Calculated properties

| Formula | Symmetry | System | Theory | Remark | Calculated smallest direct gap [eV] | expt. |
|---|---|---|---|---|---|---|
| BeZn3S2Se2 | Cmm2, orthorhombic | (001)-plane biaxial strain: -1% | DFT-PBEsol | - | 2.118 | - |
| ordered Hf0.25Zr0.75Se3 | Cm, monoclinic | -3% uniaxial strain parallel to [010] | r²SCANh | - | 1.139 | - |
| Ag2GaBS4 | I-4, tetragonal | - | GW (G0W0 from r²SCAN) | - | 2.949 | - |
| zinc telluride | F-43m, cubic | under +1.2% shear between [110] and [001] | DFT (LDA) | - | 1.031 | unstrained ZnTe (cubic, F-43m): band gap 2.25 eV (300 K) |
| C14H12O8S4 | P-1, triclinic | - | r²SCAN+D3(BJ) | - | 0.929 | - |
| ZrSiC2 | P3m1, trigonal | - | QSGW | - | 1.386 | - |
| strontium selenate | I41/amd, tetragonal | - | DFT-PBEsol | - | 3.695 | - |
| Zn2WO4 | C2/c, monoclinic | (001) face, film 8.7 angstroms in thickness | HISS | doubtful: the cells may differ in a second way, such as a distortion that only some of them made, so their differences needn't come from the stated change | 2.836 | - |
| Te2SeSO8 | Cm, monoclinic | +1% strain along [010], no Poisson relaxation | MN15 | - | 6.135 | - |
| ordered Mg2In0.5Ga0.5NbN4 | Pm, monoclinic | - | DD-RSH-CAM | - | 4.684 | - |
| AlB3N4 | Pm, monoclinic | -1% uniaxial strain parallel to [001] | DD-PBE0 | - | 5.173 | - |
| Sr2HfS4 | Pbam | -0.5% uniaxial strain along [010] | GW (G0W0 from HSE06) | - | 2.912 | - |
| Lu2OSeF2 | R-3m, rhombohedral | - | DFT-HSE06 | - | 3.784 | - |
| C28H12F4N4O2S2 | P-1, triclinic | external pressure of 2 GPa | PBEsol+D3 | - | 0.322 | - |
| ordered Al0.5In0.5O | I4mm, tetragonal | -2% uniaxial strain parallel to [110] | DD-r²SCANH | - | 4.613 | - |
| Hf2SnS2Se4 | P3m1 | at 2 GPa | r²SCAN+D3(BJ) | - | 1.598 | - |
| MgIn2GeN4 | Pm, monoclinic | - | DFT-HSE06 | - | 1.413 | - |
| Sc2GeSb2Te7 | P-3m1, trigonal | (0001)-plane biaxial strain: -1% | DFT-HSE06 | - | 0.744 | - |
| BaMg2O3 | Immm | at 8 GPa | DSH | - | 6.553 | - |
| Mg3CaO4 | Pmmm, orthorhombic | - | DFT-HSE06 | - | 5.725 | - |
| Pb5CdSe3Te3 | P3m1, trigonal | (11-20) biaxial strain, ε∥ = -4.5%, ε⊥ = 0 | HLE17 | - | 0.990 | - |
| AgTl3Te2 | P21/c, monoclinic | (010) face, film 11.1 angstroms in thickness | DFT-HSE06 | doubtful: differences from other cells or methods may come from unequal k-meshes, smearings or other settings | 1.367 | - |
| ordered Al0.25Ga0.75P0.5As0.5 | R3m, rhombohedral | - | DFT-HSE06 | - | 1.958 | - |
| LiScBi2O6 | R3, rhombohedral | - | DFT-HSE06 | - | 2.377 | - |
| WSSe | Pm | sheet, 2 layers | r²SCAN+D3(BJ) | - | 1.694 | WSSe (alloy, P63/mmc): optical gap 1.77 eV (1 layer, micro-photoluminescence peak) |
| AgSnGaF6 | P312 | at 10 GPa | DD-r²SCANH | - | 5.207 | - |
| YNbSe4 | C2/c | - | mTASK | - | 0.694 | - |
| BiAgSe2 | P-421m | - | DFT-HSE06 | - | 1.039 | - |
| rhombohedral perovskite potassium niobium oxide | - | - | DFT-HSE06 | - | 4.878 | - |
| cesium hexabromotellurate | Fm-3m, cubic | in the Cs2TeI6 lattice | DD-r²SCANH | - | 4.461 | - |
| IrInF6 | R-3m, rhombohedral | - | DFT-r2SCAN | - | 2.458 | - |
| monoclinic barium bismuth oxide | C2/m, monoclinic | +4.5% strain along [001], no Poisson relaxation | DFT-PBEsol | doubtful: the gap is so narrow that the bands may be crossed or inverted | 0.831 | - |